Computed values

## chalcopyrite copper gallium selenide
DFT (PBEsol) results
volume: 21.5 Å³/atom
experimental value: volume = 21.76 Å³/atom (293 K, diffraction)

## HfZr₂N (Cmc2₁, #36)
DFT (r2SCAN) results
volume: 17.9 Å³/atom

## HfMnSi (Pnma)
DFT (r2SCAN) results
volume: 15.6 Å³/atom

## HfZrCu (Cmcm, #63)
DFT (r2SCAN) results
volume: 18.9 Å³/atom